First-principles data

crystal	symmetry	system	method	remark	result	lab value
Ti<sub>3</sub>Co	Cmcm	-	r²SCAN	-	E_above_hull 66 meV/atom; cohesive energy of the solid 4.83 eV atom⁻¹; density of states at the Fermi energy 0.86 per eV per atom; bare electronic specific heat coefficient γ 8.16 mJ/(mol K²); volumetric mass density 5.48 g/cm3	-
Pd<sub>5</sub>Bi	Cmmm	-	r²SCAN	-	E_above_hull 15 meV/atom; cohesive energy of the solid 3.98 eV atom⁻¹; density of states at the Fermi energy 0.54 per eV per atom; bare electronic specific heat coefficient γ 7.62 mJ/(mol K²); volumetric mass density 12.52 g/cm3; formation energy with SOC -0.141 eV atom⁻¹	-
HfFeAl<sub>2</sub>	Pnma	-	r²SCAN	-	E_above_hull 116 meV/atom; cohesive energy of the solid 4.86 eV atom⁻¹; density of states at the Fermi energy 0.42 per eV per atom; bare electronic specific heat coefficient γ 3.92 mJ/(mol K²); volumetric mass density 7.57 g/cm3; formation energy with SOC -0.310 eV atom⁻¹	-
MnPdGe	P-62m	-	r²SCAN	-	C<sub>V</sub>,m at 50 K 26.1 J/(mol K); C<sub>V</sub>,m at 100 K 51.9 J/(mol K); C<sub>V</sub>,m at 200 K 67.5 J/(mol K); C<sub>V</sub>,m at 298 K 71.4 J/(mol K); C<sub>V</sub>,m at 600 K 73.8 J/(mol K); C<sub>V</sub>,m at 1000 K 74.4 J/(mol K)	-
V2AlB6	P6/mmm	-	r2SCAN, harmonic	-	upper-to-lower edge frequency ratio of the lowest phonon band gap (r2SCAN, 1 if no gap) 1.02; r2SCAN-calculated energy of zero-point motion 100.7 meV/atom; vib. entropy (298 K, r2SCAN) 95.4 J/(mol K)	-
ThGeTe	I4/mmm	-	r2SCAN+rVV10	-	E_above_hull 9 meV/atom; cohesive energy of the solid 5.46 eV atom⁻¹; density of states at the Fermi energy 0.20 per eV per atom; bare electronic specific heat coefficient γ 1.38 mJ/(mol K²); volumetric mass density 8.84 g/cm3; formation energy with SOC -1.146 eV atom⁻¹	ThGeTe (tetragonal): density 8.97 g/cm³ (powder, X-ray density)
Ag<sub>2</sub>CdSiS<sub>4</sub>	I-42m	-	r²SCAN	-	C<sub>V</sub>,m at 50 K 67.2 J/(mol K); C<sub>V</sub>,m at 100 K 112.0 J/(mol K); C<sub>V</sub>,m at 200 K 160.0 J/(mol K); C<sub>V</sub>,m at 298 K 178.4 J/(mol K); C<sub>V</sub>,m at 600 K 193.6 J/(mol K); C<sub>V</sub>,m at 1000 K 197.6 J/(mol K)	-
SrAuSi	P2<sub>1</sub>3	-	r²SCAN	-	E_above_hull 43 meV/atom; cohesive energy of the solid 3.98 eV atom⁻¹; density of states at the Fermi energy 0.20 per eV per atom; bare electronic specific heat coefficient γ 1.44 mJ/(mol K²); volumetric mass density 7.10 g/cm3; formation energy with SOC -0.706 eV atom⁻¹	-
RhSi<sub>4</sub>P<sub>4</sub>	P1	-	r²SCAN	-	E_above_hull 77 meV/atom; cohesive energy of the solid 4.53 eV atom⁻¹; density of states at the Fermi energy 0.39 per eV per atom; bare electronic specific heat coefficient γ 8.37 mJ/(mol K²); volumetric mass density 3.69 g/cm3	-
ZrTi2V	P4/mmm	-	r²SCAN	-	E_above_hull 32 meV/atom; cohesive energy of the solid 4.91 eV atom⁻¹; density of states at the Fermi energy 1.05 per eV per atom; bare electronic specific heat coefficient γ 9.92 mJ/(mol K²); volumetric mass density 5.41 g/cm3	-
Ba2Cu2SbP	P-6m2	-	r2SCAN+rVV10	-	E_above_hull 41 meV/atom; cohesive energy of the solid 4.00 eV atom⁻¹; density of states at the Fermi energy 0.16 per eV per atom; bare electronic specific heat coefficient γ 2.28 mJ/(mol K²); volumetric mass density 5.91 g/cm3; formation energy with SOC -0.826 eV atom⁻¹	-
Ba<sub>3</sub>Ag<sub>4</sub>Zn<sub>4</sub>	Immm	-	r²SCAN	-	E_above_hull 50 meV/atom; cohesive energy of the solid 2.36 eV atom⁻¹; density of states at the Fermi energy 0.58 per eV per atom; bare electronic specific heat coefficient γ 15.1 mJ/(mol K²); volumetric mass density 6.30 g/cm3	-
Bi<sub>4</sub>GeTe<sub>6</sub>S	P-3m1	-	r2SCAN+rVV10	-	S<sub>vib</sub>(50 K) 120 J/(mol K); S<sub>vib</sub>(100 K) 272 J/(mol K); S<sub>vib</sub>(200 K) 463 J/(mol K); S<sub>vib</sub>(298 K) 580 J/(mol K); S<sub>vib</sub>(600 K) 786 J/(mol K); S<sub>vib</sub>(1000 K) 938 J/(mol K)	-
La2AlN3	C2/c	-	r²SCAN	-	C<sub>V</sub>,m at 50 K 24.6 J/(mol K); C<sub>V</sub>,m at 100 K 56.4 J/(mol K); C<sub>V</sub>,m at 200 K 97.2 J/(mol K); C<sub>V</sub>,m at 298 K 118.2 J/(mol K); C<sub>V</sub>,m at 600 K 139.8 J/(mol K); C<sub>V</sub>,m at 1000 K 145.8 J/(mol K)	-
MgScCo<sub>4</sub>	F-43m	-	PBEsol+DMFT	-	electronic heat capacity coefficient 58.962 mJ/(mol K²)	-
BaSrMgS<sub>3</sub>	Pnma	-	r2SCAN+rVV10	-	S<sub>vib</sub>(50 K) 20.4 J/(mol K); S<sub>vib</sub>(100 K) 65.4 J/(mol K); S<sub>vib</sub>(200 K) 141.6 J/(mol K); S<sub>vib</sub>(298 K) 195.0 J/(mol K); S<sub>vib</sub>(600 K) 295.2 J/(mol K); S<sub>vib</sub>(1000 K) 370.8 J/(mol K)	-
A15 Mo<sub>3</sub>Ge	Pm-3n	-	r²SCAN	-	E_above_hull 0.0 meV/atom; cohesive energy of the solid 5.35 eV atom⁻¹; density of states at the Fermi energy 0.46 per eV per atom; bare electronic specific heat coefficient γ 4.32 mJ/(mol K²); volumetric mass density 9.96 g/cm3	density 9.7 g/cm³ (cubic)
scandium monosulfide (ScS)	P6<sub>3</sub>/mmc	-	r²SCAN	-	E_above_hull 100 meV/atom; cohesive energy of the solid 5.51 eV atom⁻¹; density of states at the Fermi energy 0.43 per eV per atom; bare electronic specific heat coefficient γ 2.02 mJ/(mol K²); volumetric mass density 3.58 g/cm3	ScS (Fm-3m): Sommerfeld coefficient 5.16 mJ/(mol K²) (below 9 K, from the specific heat, on a polycrystal), density 3.66 g/cm³ (x-ray)
NiBiTe	Pmn2<sub>1</sub>	-	PBEsol+DMFT	-	electronic heat capacity coefficient 5.874 mJ/(mol K²)	-
Au2InGa	C2/m	-	r²SCAN	-	E_above_hull 75 meV/atom; cohesive energy of the solid 3.20 eV atom⁻¹; density of states at the Fermi energy 0.32 per eV per atom; bare electronic specific heat coefficient γ 3.04 mJ/(mol K²); volumetric mass density 11.51 g/cm3; formation energy with SOC -0.171 eV atom⁻¹	-
Ti5Ge4	Pnma	-	r²SCAN	-	E_above_hull 0.0 meV/atom; cohesive energy of the solid 5.06 eV atom⁻¹; density of states at the Fermi energy 0.52 per eV per atom; bare electronic specific heat coefficient γ 10.98 mJ/(mol K²); volumetric mass density 6.12 g/cm3	-
amorphous Si10Ge6Te49Se35	-	-	r2SCAN+rVV10	a learned potential made the glass; the alloy has partly unmixed	vibrational entropy S<sub>vib</sub> at 300 K 5.38 k_B per atom; zero-point energy per atom 25.4 meV/atom	-
Ni<sub>8</sub>SnAs<sub>2</sub>(001) surface	P-1	6.0 Å film	PBEsol+DMFT	-	electronic heat capacity coefficient 44.86 mJ/(mol K²)	-
LiYSiO4	P21/c	-	r²SCAN	-	C<sub>V</sub>,m at 50 K 11.2 J/(mol K); C<sub>V</sub>,m at 100 K 40.6 J/(mol K); C<sub>V</sub>,m at 200 K 91.0 J/(mol K); C<sub>V</sub>,m at 298 K 120.4 J/(mol K); C<sub>V</sub>,m at 600 K 155.4 J/(mol K); C<sub>V</sub>,m at 1000 K 167.3 J/(mol K)	-
PdNi<sub>2</sub>Ga	P4/mmm	+1.6% biaxial strain in the (110) plane, other dimensions held	PBEsol+DMFT	-	electronic heat capacity coefficient 28.544 mJ/(mol K²)	-
Ca<sub>2</sub>IrPdP<sub>2</sub>	Pmc2<sub>1</sub>	-	r²SCAN	-	E_above_hull 58 meV/atom; cohesive energy of the solid 4.77 eV atom⁻¹; density of states at the Fermi energy 0.62 per eV per atom; bare electronic specific heat coefficient γ 8.76 mJ/(mol K²); volumetric mass density 6.22 g/cm3; formation energy with SOC -1.069 eV atom⁻¹	-
La2Ge3Si	Pmm2	-	r²SCAN	-	E_above_hull 64 meV/atom; cohesive energy of the solid 4.72 eV atom⁻¹; density of states at the Fermi energy 0.54 per eV per atom; bare electronic specific heat coefficient γ 7.62 mJ/(mol K²); volumetric mass density 6.14 g/cm3	-
CoRu<sub>2</sub>	Cmcm	on the lattice of CoNi2	PBEsol+DMFT	-	electronic heat capacity coefficient 8.346 mJ/(mol K²)	-
Mg<sub>2</sub>Pd<sub>8</sub>Bi	Immm	-	r²SCAN	-	E_above_hull 85 meV/atom; cohesive energy of the solid 3.85 eV atom⁻¹; density of states at the Fermi energy 0.33 per eV per atom; bare electronic specific heat coefficient γ 8.6 mJ/(mol K²); volumetric mass density 10.04 g/cm3; formation energy with SOC -0.327 eV atom⁻¹	-
BaLaPd<sub>4</sub>GeSi<sub>3</sub>	P4/mmm	-	r2SCAN, harmonic, at constant volume	-	harmonic vibrational heat capacity at 298 K calculated with r2SCAN 235 J/(mol K)	-
NiIrAu	P4/nmm	-	r²SCAN	-	E_above_hull 68 meV/atom; cohesive energy of the solid 5.01 eV atom⁻¹; density of states at the Fermi energy 0.77 per eV per atom; bare electronic specific heat coefficient γ 5.46 mJ/(mol K²); volumetric mass density 17.53 g/cm3; formation energy with SOC 0.040 eV atom⁻¹	-
LaPtGe	I41md	-	r²SCAN	-	superconducting gap Δ 0.96 meV; spread in the pairing gap Δ 55 %; London magnetic penetration depth 91 nm; SC coherence length (ξ) 41 nm; phonon-enhanced Sommerfeld coefficient 8.2 mJ/(K² mol of formula units); sum of the spin-up and spin-down DOS at the Fermi energy 0.59 per eV per atom	Sommerfeld coefficient 7.11 mJ/(mol K²) (from 3.2 to 7.7 K, by heat capacity, on a polycrystal)